- In3NP2 in P3m1, +0.8% biaxial strain in the (0001) plane: SevenNet-l3i5 (machine-learned potential) mean atomic volume 22.6 A^3/atom
- Pu3Br7Cl in P3m1: r2SCAN+rVV10 mean atomic volume 35.6 A^3/atom
- Ti2MoSb in P4/mmm: GGA-PBEsol mean atomic volume 16.8 A^3/atom
- VOCl (vanadium(III) oxychloride) in #59: r2SCAN+U+rVV10 mean atomic volume 16.4 A^3/atom; vs experimental value: volume = 16.44 Å³/atom (diffraction)
- BaLaRh4 in #216: r²SCAN mean atomic volume 19.3 A^3/atom
- Cu8Ge3 in #167: r2SCAN+rVV10 mean atomic volume 12.5 A^3/atom
- Ca2Pd4Sn3 in #64: r²SCAN mean atomic volume 20.7 A^3/atom
- AgNi2S4 in Fd-3m: r²SCAN mean atomic volume 17.0 A^3/atom
- ordered Ta0.5Nb0.5Pd in #123: rMS-RPBEl mean atomic volume 16.0 A^3/atom
- BaSr2Ca3 in #123, +1% biaxial strain in the (100) plane: GGA-PBEsol mean atomic volume 47.0 A^3/atom
- LaCoPb in #129: GGA-PBEsol mean atomic volume 24.0 A^3/atom
- MgTiCuGa in #47: PET-OMat-S (machine-learned potential) mean atomic volume 15.8 A^3/atom
- Cu(C3H4O3N)2·2H2O in #2: r2SCAN+rVV10 mean atomic volume 8.6 A^3/atom; vs experimental value: volume = 9.14 Å³/atom (100 K, diffraction)
- Sc4PtAu3 in #25: r²SCAN mean atomic volume 19.6 A^3/atom
- ScNi2Pt2Au in #44: HSE mean atomic volume 14.9 A^3/atom
- BaAg2ZnF6 in #14: r²SCAN mean atomic volume 15.4 A^3/atom